Computed values

| formula | symmetry | case | method | result | experimental value |
|---|---|---|---|---|---|
| tetragonal Zr5Ga2Bi | I4/mcm, tetragonal | - | r2SCAN meta-GGA | optical reflectivity R at 450 nm 42 %; optical reflectivity R at 550 nm 42 %; optical reflectivity R at 633 nm 45 %; optical reflectivity R at 650 nm 46 % | - |
| tetragonal SrCu4AsP2 | P4/mmm, tetragonal | - | r2SCAN meta-GGA | strontium 4d density of states at the Fermi energy per eV per strontium atom 0.15; copper 3d density of states at the Fermi energy per eV per copper atom 0.17; arsenic 4s density of states at the Fermi energy per eV per arsenic atom 0.021; arsenic 4p density of states at the Fermi energy per eV per arsenic atom 0.61; phosphorus 3p density of states at the Fermi energy per eV per phosphorus atom 0.36 | - |
| cubic GdAl2 | Fd-3m, cubic | - | DFT-LDA | lattice parameter a 7.754 angstrom | a = 7.9 Å (powder) |
| orthorhombic Fe4Pt3Ni5 | Amm2, orthorhombic | neutral platinum monovacancy (V_Pt) (next to 6 Fe and 6 Ni), 24 atoms per supercell, pure elements as reference | r2SCAN+rVV10 | energy of formation 3.09 eV | - |
| tetragonal In4SnBi4 | I4/m, tetragonal | - | r2SCAN+rVV10 | ħω_p 6.15 eV; Fermi-surface rms average of vF 8.42 ×10⁵ m/s; λ × ρ0 11.7 ×10⁻¹⁶ Ω m²; minimum unscreened plasma frequency 6.04 eV; ωp,max 6.35 eV; product of resistivity and electron mean free path along the most favourable axis 11.5 ×10⁻¹⁶ Ω m² | - |
| monoclinic C24H14O | P21, monoclinic | - | r2SCAN+rVV10 | effective mass of holes in the a direction 6.8 m_0; effective hole mass parallel to b 30 m_0 | - |
| monoclinic Ir5RhSi4 | C2/m, monoclinic | +1.2% biaxial strain parallel to (001) | r2SCAN meta-GGA | cell volume per atom 14.3 Å³/atom | - |
| β-NiUO4 | - | - | r2SCAN+U | enthalpy of formation -2.52 eV atom⁻¹ | - |
| orthorhombic ordered Ga0.8Al0.2P0.4As0.6 | Imm2, orthorhombic | - | PET-MAD-S 1.6 (machine-learned potential) | lowest optical phonon frequency at Γ (imaginary shown as negative) 64.74 1/cm | - |
| CaC12 | P6/mmm | - | HSE06 hybrid DFT | calculated VBM–CBM gap 0.00 eV | CaC12 (simple cubic): band gap = 0 eV (a metal, no gap) |
| orthorhombic Fe3Co3Pt2 | Fmmm, orthorhombic | - | EAM (force field) | cell volume per atom 11.9 Å³/atom | - |
| orthorhombic LiPd2AgH2 | Cmmm, orthorhombic | - | r2SCAN meta-GGA | optical reflectivity R at 450 nm 45 %; optical reflectivity R at 550 nm 45 %; optical reflectivity R at 633 nm 41 %; optical reflectivity R at 650 nm 40 % | - |